Simulation summary

Q: What does hybrid DFT (HSE06) give for CuMg2InS4 (Pmn21)?
A: The V/N is 22.2 Å³/atom.

Q: What does DFT (r2SCAN) give for HfMoFe (Imma)?
A: The magnetic moment is 0.00 μB per atom.

Task: estimate the r²SCAN+U result for FeIn(BO₃)₂ (R-3, no. 148).
Answer: effective mass of conduction electrons within the a–b plane 25 m_0 and electron effective mass along c 18 m_0

Q: What does r²SCAN with HSE06 band edges give for Tm on Li's site in K2LiAlP2 (Ibam) (in the growth that favours it most)?
A: The ΔEf(q = +2) with the Fermi energy at the VBM is -0.97 eV, the ΔEf(q = +1) with the Fermi energy at the VBM is 0.65 eV, the ΔEf(q = 0) with the Fermi energy at the VBM is 3.00 eV, the ΔEf(q = -1) with the Fermi energy at the VBM is 5.88 eV and the ΔEf(q = -2) with the Fermi energy at the VBM is 9.07 eV.

Q: What does r²SCAN+U+rVV10 give for NiRe₂O₈ (C2/m, no. 12)?
A: The percentage lattice strain Δa/a at 1% volume dilatation is 0.12, the percent change in lattice parameter b per 1% change in volume is -0.12 and the percent change in lattice parameter c per 1% change in volume is 0.99.

Task: estimate the r²SCAN+U result for TlNi₂IrO₆ (R3, no. 146).
Answer: magnetic moment 0.20 μB per atom

Q: What does r²SCAN+rVV10 give for NaYIn₂Br₆ (R3, no. 146)?
A: The effective mass of conduction electrons within the a–b plane is 1.6 m_0 and the electron effective mass along c is 0.66 m_0.

Task: estimate the DFT (r2SCAN) result for Lu₂Co₃Ga₉ (Cmcm, no. 63).
Answer: E_form -0.43 eV/atom

Task: estimate the r²SCAN+rVV10 result for Sb₂Te₂S (Pnma, no. 62).
Answer: E_hull 69 meV/atom, crystal binding energy relative to isolated atoms 2.86 eV/atom, crystal density 5.54 g/cm³ and SOC-corrected formation energy -0.117 eV/atom

Q: What does r²SCAN + SOC give for electrons in Zr₃TiO₈ (I-42m, no. 121)?
A: The peak τ-scaled power factor σS²/τ at 300 K is 12 ×10¹⁰ W/(m K² s), the peak τ-scaled power factor σS²/τ at 600 K is 23 ×10¹⁰ W/(m K² s) and the peak τ-scaled power factor σS²/τ at 900 K is 26 ×10¹⁰ W/(m K² s).

Task: estimate the hybrid DFT (HSE06) result for MnSnS₄ (P2/m, no. 10) (+4.5% shear strain between [010] and [001]).
Answer: maximum local spin moment 3.523 Bohr magnetons

Q: What does r²SCAN with hybrid band edges give for a-TaO₂.₁₄N₀.₂₄ in contact with InAlAs₂ (remark: a learned potential made the glass; this method failed its lab check)?
A: The conduction-band offset ΔEc (insulator relative to the semiconductor) is 0.76 eV and the valence-band offset ΔEv (hole barrier) is 2.661 eV.

Q: What does r²SCAN+U give for SrNi₂F₆ (P-31m, no. 162)?
A: The G-modulus is 29 GPa and the Young's modulus of elasticity is 77 GPa.

Q: What does rVV10 give for CBrN (Imm2, no. 44)?
A: The electron effective mass is 0.69 m_0.

Q: What does hybrid DFT (HSE06) give for Sr₁₁Ge₄N₆ (P4/nbm, no. 125)?
A: The calculated minimum direct band gap is 0.43 eV and the calculated Eg (with SOC) is 0.39 eV.

Q: What does DFT (r2SCAN) give for BaTb2PdO5 (P4/mbm)?
A: The effective mass of conduction electrons within the a–b plane is 5.3 m_0 and the electron effective mass along c is 1.9 m_0.

Task: estimate the DFT (r2SCAN) result for CoPd₂ (Pnma, no. 62).
Answer: mean Bader basin volume V_Bader of Co 11.0 Å3 and mean Bader basin volume V_Bader of Pd 15.4 Å3

Q: What does DFT (r2SCAN) give for BaPd₃F₉ (C222₁, no. 20)?
A: The E_hull is 85 meV/atom, the crystal binding energy relative to isolated atoms is 3.73 eV/atom and the crystal density is 5.04 g/cm³.

Task: estimate the DFT (r2SCAN) result for PrCuPb (P6₃/mmc, no. 194).
Answer: E_form -0.49 eV/atom

Q: What does DFT-LDA give for a neutral vacancy on the copper sublattice (V_Cu) (next to 6 Cu and 6 Zn) in NiCu₇Zn₄ (P-1, no. 2) (24-atom cell)?
A: The average DOS within approximately ±0.4 eV of the Fermi level is 0.339 states/eV per atom.

Q: What does r²SCAN+rVV10 give for C₉H₁₂Cl₂N₄ (P-1, no. 2)?
A: The hole effective mass along [1−10] is 1.9 m_0 and the effective hole mass along a direction tilted 5° from the c axis is 16 m_0.

Task: estimate the r²SCAN+rVV10 result for U₂H₂BrCl₃ (P3m1, no. 156).
Answer: bromine electric field gradient (Vzz) 3.52 ×10²¹ V/m², EFG asymmetry parameter η at the Br site 0.20, Br quadrupolar coupling constant CQ (absolute value) 26.3 MHz and highest nuclear quadrupole resonance frequency of bromine 13.2 MHz

Task: estimate the DFT (PBEsol) result for La₂Pt₂O₃N (Fmmm, no. 69).
Answer: lowest zone-center optical phonon frequency (negative if imaginary) -430.9 cm⁻¹

Task: estimate the r²SCAN+rVV10 result for a-Si₂₀.₇Al₁₆.₃O₅₇.₃N₅.₇ (remark: a learned potential made the glass; this method failed its lab check; its conductivities tend to be low).
Answer: thermal conductivity at 600 K from Allen-Feldman theory 1.28 W/(m·K)

Q: What does SevenNet-0 (machine-learned potential) give for SrCu3Si (P4/nmm)?
A: The V/N is 17.7 Å³/atom.

In experiments on KGaAs2O7 (P-1), the density is 4.065 g/cm³ (triclinic, calculated from X-ray cell).
Q: What does DFT (r2SCAN) give for KGaAs₂O₇ (P-1, no. 2)?
A: The E_hull is 0.0 meV/atom, the crystal binding energy relative to isolated atoms is 4.35 eV/atom and the crystal density is 4.03 g/cm³.

Task: estimate the DFT (PBEsol) result for lead at the molybdenum position (Pb_Mo) (8-fold site) in Mo₅Ge₃C (P6₃/mcm, no. 193) (1 in 20).
Answer: substitutional energy 3.75 eV

Task: estimate the DFT (r2SCAN) result for amorphous Fe41Co28B19P12 (remark: a learned potential made the glass).
Answer: volumetric mass density 7.31 g/cm³

As measured, BNbO4 (I41/amd) has a volume of 8.81 Å³/atom (diffraction).
Task: estimate the hybrid DFT (HSE06) result for BNbO4 (F-43m).
Answer: V/N 18.1 Å³/atom

Task: estimate the DFT (r2SCAN) result for HoMn₄Al₈ (I4/mmm, no. 139).
Answer: ρλ product along the least favorable axis 36.3 ×10⁻¹⁶ Ω m²

Task: estimate the DFT (r2SCAN) result for PaPdGeH (P3m1).
Answer: calculated minimum direct band gap 0.39 eV and calculated Eg (with SOC) 0.12 eV

Task: estimate the DFT (PBEsol) result for Mo₆MnFeAl₄C₄ (Cm, no. 8) (+0.8% uniaxial strain along [010]).
Answer: length of lattice vector a 26.48 Å, unit-cell edge length b 2.995 Å, c lattice constant 5.135 Å, crystal density 7.004 g/cm³, mean nearest-neighbour distance 2.201 Å and shortest Mn–neighbor distance in the first coordination shell 1.933 Å